Computed values

MnP4O11 [P2_1/c, No. 14]
functional: r2SCAN+U
volume per atom: 14 Å³ per atom
expt.: volume = 13.73 Å³/atom (diffraction)

V5Ru6Rh [Immm, No. 71]
functional: r2SCAN meta-GGA
volume per atom: 13 Å³ per atom